Computed values

TlAg2NaSe2 in No. 164 by PET-OMat-S (machine-learned potential) -> frequency of the lowest Γ-point optical mode (negative values denote imaginary frequencies) 34.08 cm⁻¹
Cu2AcYGe2 in No. 164 by DFT-r2SCAN -> yttrium electric field gradient (Vzz) -0.07 ×10²¹ V/m², ηQ(Y) 0.00, actinium electric field gradient (Vzz) -13.5 ×10²¹ V/m², ηQ(Ac) 0.00, copper electric field gradient (Vzz) 7.49 ×10²¹ V/m², ηQ(Cu) 0.00
Ga8RuSc2 in No. 123 by DFT-r2SCAN -> real part ε1 of the complex permittivity for 633 nm light 1.0, imaginary permittivity ε″ at 633 nm 31
ordered LiMg0.5Zn0.5Sb in No. 115 by SOGGA -> frequency of the lowest Γ-point optical mode (negative values denote imaginary frequencies) 56.32 cm⁻¹
In4RuCa in No. 51 by DFT-r2SCAN -> shortest Ru–In distance 2.63 Å, shortest Ca–Ru distance 3.09 Å
C10H11CrNO2 in No. 11 by r2SCAN+rVV10 -> shortest H–C distance 1.08 Å, shortest C–O distance 1.17 Å, shortest N–C distance 1.29 Å, shortest Cr–C distance 1.73 Å
Ti4BaO9 in No. 59, F on the O site (F_O), reduced coordinates (0.25, 0.6, 0.94), position 4e by DFT-HSE06 (remark: further charges may be stable) -> PL FWHM (300 K, hole capture, initial charge 0) 0.74 eV
Sc2GeSe4 in No. 227 by HSEsol -> calculated bandgap 1.20 eV
SnB4S7 in No. 31, 600 K by DFT-r2SCAN -> phononic part of the thermal conductivity for heat flow along the crystallographic a axis 1.3 W/(m·K), LTC along the b-axis 2.8 W/(m·K), lattice thermal conductivity along the c axis 2.7 W/(m·K)
Sr2BaSb2 in No. 164 by DFT-PBEsol -> frequency of the lowest Γ-point optical mode (negative values denote imaginary frequencies) 71.33 cm⁻¹
VLi2HO2 in No. 164 by DFT-r2SCAN -> electron DOS effective mass 9.9 m_0, effective density of states in the conduction band at room temperature 7.8e+20 per cm³, gap to the next-higher conduction band in the same spin channel 0.85 eV, hole mass 2.3 m_0, density-of-states mass md* for holes 11 m_0, effective density of states for holes at room temperature 9.4e+20 per cm³
PbAgCsF6 in No. 149 by DFT-r2SCAN -> lead electric field gradient (Vzz) 2.30 ×10²¹ V/m², ηQ(Pb) 0.00, fluorine electric field gradient (Vzz) 12.4 ×10²¹ V/m², ηQ(F) 0.28
TbO(OH) in P21/m, electrons by r2SCAN with spin–orbit coupling -> maximum PF/τ at room temperature 3.2 ×10¹⁰ W/(m K² s), maximum PF/τ at 600 K 12 ×10¹⁰ W/(m K² s), maximum PF/τ at 900 K 26 ×10¹⁰ W/(m K² s)
PaH2Cl2 in No. 166 by r2SCAN+rVV10 -> magnetization M 0.20 μ_B/atom
Na3NpS4 in P2/c by DFT-HSE06 -> calculated Eg^dir 1.21 eV
CdBa3N2O in No. 123 by DFT-HSE06 -> frequency of the lowest Γ-point optical mode (negative values denote imaginary frequencies) 31.09 cm⁻¹
Tm3Ir3Ga8 in Immm by DFT-r2SCAN -> volume-normalised absorption cross-section of a small spherical particle in water over 400–700 nm 12 μm²/μm³, volume-normalised absorption cross-section of a small spherical particle in water over 700–1350 nm 5.8 μm²/μm³
Au4Pd2La3 in No. 12 by DFT-r2SCAN -> plasma frequency 3.92 eV, rms band velocity at the Fermi level 4.69 ×10⁵ m/s, ρλ 16.3 ×10⁻¹⁶ Ω m², lowest plasma frequency ωp 3.42 eV, highest plasma frequency ωp in any direction 4.20 eV, ρλ product along the best axis 14.6 ×10⁻¹⁶ Ω m²
Pb2Ti4O9F2 in C2/m by DFT-r2SCAN -> ν of the strongest IR band 501 cm⁻¹, IIR of the strongest band 5406 km/mol, combined IR intensity of all vibrational modes 29000 km/mol, highest longitudinal-optic (LO) polar mode frequency 942 cm⁻¹
Cu2PdSr2 in No. 15 by DFT-r2SCAN -> strontium 4d density of states at the Fermi energy per eV per strontium atom 0.53, palladium 4d density of states at the Fermi energy per eV per palladium atom 0.20, copper 3d density of states at the Fermi energy per eV per copper atom 0.085
Mn5Li6O10 in No. 8 by r2SCAN+U shifted to the HSE06 gap -> refractive index at 589 nm in a direction 43° from the a axis 1.84, index of refraction at 589 nm for light polarized 45° from the c-axis 2.07, refractive index at 589 nm for light polarized along b 2.88
MgAlO5P in No. 14, n-type carriers by HSE06 with spin–orbit coupling -> maximum PF/τ at room temperature 2.9 ×10¹⁰ W/(m K² s), maximum PF/τ at 600 K 8.2 ×10¹⁰ W/(m K² s), maximum PF/τ at 900 K 15 ×10¹⁰ W/(m K² s)
C7H6Cl2N2O in No. 14 by r2SCAN+rVV10 -> hole effective mass mh* at 8° from [001] 6.0 m_0, hole effective mass along b 9.6 m_0, effective mass of holes at 8° to the bc-plane normal 21 m_0
Sn3Nb12Ta in No. 47 by DFT-r2SCAN -> DOS(EF) (with SOC) 1.02 per eV per atom
Sc2OI3 in No. 12 by r2SCAN+rVV10 -> ⟨q_Bader⟩(Sc) 1.71 e, ⟨q_Bader⟩(O) -1.45 e, ⟨q_Bader⟩(I) -0.66 e
Eu2Si2O7 in No. 14 by r2SCAN shifted to the HSE06 gap -> refractive index at 589 nm for light polarized along b 1.99, index of refraction at 589 nm for light polarized 6° from the c-axis 1.99, n(589 nm) nearly ⊥ bc 2.14
KYCuSe3 in P21/m by r2SCAN+rVV10 -> yttrium 4d density of states at the Fermi energy per eV per yttrium atom 0.12, copper 3d density of states at the Fermi energy per eV per copper atom 0.85, selenium 4p density of states at the Fermi energy per eV per selenium atom 0.79
InMg2N in No. 166 by PET-OMat-S (machine-learned potential) -> frequency of the lowest Γ-point optical mode (negative values denote imaginary frequencies) 40.69 cm⁻¹
ordered Ga0.25Al0.75N in No. 160, under an applied pressure of 8 GPa by DFT (LDA) -> calculated direct gap Eg,dir 3.422 eV; vs experiment: Ga0.25Al0.75N (alloy, P63mc): band gap 5.2 eV (film, doped, 295 K, photoluminescence)
CoS in No. 176 by DFT-r2SCAN -> maximum spin moment within an atomic sphere 1.46 μ_B
ScMgSbO5 in No. 131 by r2SCAN+rVV10 -> calculated Eg^dir 2.83 eV
wurtzite MgTe in No. 186, under an applied pressure of 3 GPa by DFT-r2SCAN -> frequency of the lowest Γ-point optical mode (negative values denote imaginary frequencies) 35.02 cm⁻¹, Tr(κL)/3 at room temperature 8.203 W/(m·K), 300 K lattice thermal conductivity (LTC) transverse to the c axis 7.745 W/(m·K), lattice thermal conductivity in the c direction at room temperature 9.120 W/(m·K), isotropic average of the lattice thermal conductivity tensor at room temperature in the absence of isotopic disorder 8.499 W/(m·K)